Formula	Space group	Case	experiment	Method	Remark	Result
MnP2S6	#146	-	-	r²SCAN+rVV10	-	energy above hull 41 meV/atom; cohesive energy 3.64 eV/atom; density 2.73 g/cm³
ScIn6GaN8	#12	neutral Sc_{In} center (site 3 of 3), 32-atom cell, from the pure elements	-	r2SCAN	-	formation energy -4.37 eV
NaBiSSe	#160	-	-	SCAN+rVV10	-	formation energy -0.81 eV/atom
β-W	-	-	-	GFN1-xTB (tight binding)	-	lowest optical phonon at the zone centre (negative if imaginary) 45.05 cm⁻¹
Ga2SiTe	#122	-	-	r²SCAN and r²SCAN+rVV10	signs depend on the cell's orientation	Pockels coefficient (r41) 3.67 pm/V; Pockels coefficient (r63) 3.67 pm/V
NpB2C	#166	-	ordered moment 0.3 μB (for Np, 4 K, 237Np Mössbauer spectroscopy)	r2SCAN	-	density of states within about 0.4 eV of the Fermi level 0.532 states/eV per atom; spin polarisation near the Fermi level 58.28 %; largest spin moment on one atom 3.356 μB
non-crystalline SiZrLaOxNy (Si:Zr:La = 66:19:15, O:N = 84:16)	-	-	-	r²SCAN+rVV10	a learned potential made the glass	density 3.73 g/cm³
K5H4Br	R-3m	-	-	r²SCAN+rVV10	-	distance to the next valence band 0.00 eV
Sr3Ca3As4P2	#189	-	-	r²SCAN and r²SCAN+rVV10	-	refractive indices for light polarised (across c) 2.477; refractive indices for light polarised (along c) 3.135
4H-SiC	-	-	band gap 3.3 eV (4H)	r2SCAN	-	computed band gap 2.60 eV
triclinic Ag2Mo2O7	-	-	-	r²SCAN with HSE06 band edges	-	n type limit below conduction band 1.14 eV
Heusler ScCu2In	-	-	-	r2SCAN	-	electrons per atom (filled shells, Sc 3d) 2.0; band centre from the Fermi level (filled shells, Sc 3d) -2.07 eV; electrons per atom (filled shells, Cu 3d) 9.7; band centre from the Fermi level (filled shells, Cu 3d) -3.28 eV; electrons per atom (filled shells, In 5s) 1.2; band centre from the Fermi level (filled shells, In 5s) -6.43 eV
Ba2MgCu3Sn4	#115	-	-	r2SCAN	-	electrons per atom (filled shells, Sn 5p) 3.5; band centre from the Fermi level (filled shells, Sn 5p) -2.14 eV
LiAgIn2I4	#10	-	-	r²SCAN+rVV10	-	field gradient Vzz (Li) 0.008 ×10²¹ V/m²; field gradient's asymmetry (Li) 0.50; quadrupole coupling size (Li) 0.0077 MHz; highest NQR line (Li) 0.004 MHz; field gradient Vzz (Ag) 0.66 ×10²¹ V/m²; field gradient's asymmetry (Ag) 0.15
WInO4	#65	-	-	PBEsol	-	lowest optical phonon at the zone centre (negative if imaginary) 96.95 cm⁻¹
RbCeSn2Cl8	#12	-	-	r²SCAN+U shifted to the HSE06 gap	-	onset of direct absorption at 1 per μm 5.28 eV; computed onset above band gap 0.98 eV; onset of direct absorption at 10 per μm 6.17 eV; direct absorption at 589 nm 0.00 per μm; efficiency of an ideal solar cell 0.5 μm thick by direct absorption 0.0 %
Mg3WN4	#31	-	-	r2SCAN	-	bulk over shear modulus 2.10; longitudinal sound speed 6.48 km/s; transverse sound speed 3.50 km/s; mean sound speed 3.91 km/s; Debye temperature 496 K; minimum lattice thermal conductivity 1.4 W/(m K)
Mg2HgZn2Te5	I-4m2	at 1.5 GPa	-	r2SCAN	-	lowest optical phonon at the zone centre (negative if imaginary) 23.78 cm⁻¹; mean electronic relative permittivity 7.152; long-wavelength refractive index (mean over directions) 2.674
Sc2Ni5As3	Cmc21	-	-	r2SCAN	-	resistivity times mean free path along worst axis 38.4 ×10⁻¹⁶ Ω m²
(100)-oriented In2Ga2S3Se3 surface	#5	19.0 Å film	-	PBEsol	-	mean distance to the nearest neighbour 2.462 Å; distance between the film's outermost nuclei 17.50 Å; shortest distance between two atoms 2.310 Å
1L-CdCl2/1L-MgAl2Se4	-	-	-	r²SCAN+rVV10 with HSE06 band edges	-	electron barrier from the lower sheet into the upper -0.314 eV
Rb2MgZnP2	#72	-	-	r²SCAN+rVV10	-	distance to the next valence band 0.00 eV
MgAg4Au	#12	-	-	r2SCAN	-	formation energy -0.14 eV/atom
Hf2Pd2GaSb	#122	-	-	r2SCAN	-	distance to the next valence band 0.00 eV
La2Au6Al3	#167	-	-	r2SCAN	-	reflectance (450 nm) 48 %; reflectance (550 nm) 53 %; reflectance (633 nm) 55 %; reflectance (650 nm) 55 %
(10-12)-oriented phi-Mn3Al10 surface	-	-	-	r2SCAN	-	surface energy 1.48 J/m2
K3MgV2F9	#164	-	-	HSE06	-	computed band gap 3.95 eV
Mg (0001)/single-layer PbI2	-	-	-	r²SCAN+rVV10	-	unrelaxed work of separation 0.193 J/m²; spacing 3.674 Å; work function of the contact 3.913 eV; change of vacuum level on adding the sheet -0.057 eV
SrMg2PtIn	#107	-	-	r2SCAN	-	density of states within about 0.2 eV of the Fermi level 0.502 states/eV per atom; Drude plasma energy (mean over directions) 5.635 eV; Drude plasma energy (in the basal plane) 5.513 eV; Drude plasma energy (along c) 5.871 eV; resistivity times mean free path, ρλ (mean over directions) 12.39 10⁻¹⁶ Ω m²; resistivity times mean free path, ρλ (in the basal plane) 12.31 10⁻¹⁶ Ω m²
Sr9Sn3N2	#164	-	-	r2SCAN	-	states at Fermi level with spin-orbit coupling 0.46 per eV per atom
2H-WSe2	#194	-	formation enthalpy -185.3 kJ/mol (298 K)	HSEsol	-	formation energy -0.68 eV/atom
(001)-oriented CaMnSb2 surface	#129	outermost layer a half-occupied layer of Sb, subsurface Ca	-	r²SCAN+rVV10	-	moment within spheres of topmost atoms (Mn) 4.00 μB